Calculated properties

scheelite-type LaAsO4 (at 300 K) was studied in r²SCAN, where its a-axis phonon thermal conductivity κph equals 7.0 W/m·K, its b-axis lattice thermal conductivity equals 7.0 W/m·K and its LTC along the c-axis equals 5.1 W/m·K.
Within r²SCAN+rVV10, ordered SrTe0.5Se0.5 (R-3m) (at 300 K) is found to have a lattice component of thermal conductivity (κl) of 8.0 W/m·K, a lattice thermal conductivity κl in the absence of isotopic disorder of 8.3 W/m·K, a κph with boundary scattering for 100 nm grains of 5.7 W/m·K, a lattice component of thermal diffusivity of 6.7 mm²/s, a ρc_v of 1.20 MJ/(m³ K) and a heat-capacity-weighted anharmonic linewidth-to-frequency ratio in percent of 0.84.
ZrBa4Se6 (R-3c) (at 300 K) was studied in r²SCAN+rVV10, where its a-axis phonon thermal conductivity κph equals 1.1 W/m·K, its b-axis lattice thermal conductivity equals 1.1 W/m·K and its LTC along the c-axis equals 1.5 W/m·K.
SnSe (I4/m) (at 300 K) was studied in r²SCAN+rVV10, where its a-axis phonon thermal conductivity κph equals 0.60 W/m·K, its b-axis lattice thermal conductivity equals 0.60 W/m·K and its LTC along the c-axis equals 2.5 W/m·K. Measurements on SnSe (Pnma) find a thermal conductivity of 1.8 W/(m K) (single crystal, 298 K, lattice part, near-stoichiometric crystal) and a thermal conductivity of 1.7 W/(m K) (along c, 300 K, PPMS thermal transport option and laser flash).